[r2SCAN+rVV10] Ag12Cd5Sn5TcSiTe12Se12 (space group C2): mean atomic volume = 29.8 Å3/atom
[rVV10] HgSnSeTe (space group Amm2, orthorhombic): mean atomic volume = 30.3 Å3/atom
[PBEsol] Nb2Ru6B (space group Fm-3m): mean atomic volume = 13.5 Å3/atom
[HSE06] cubic lithium sulphide: mean atomic volume = 15.2 Å3/atom; vs experiment: volume 15.62 Å³/atom (diffraction)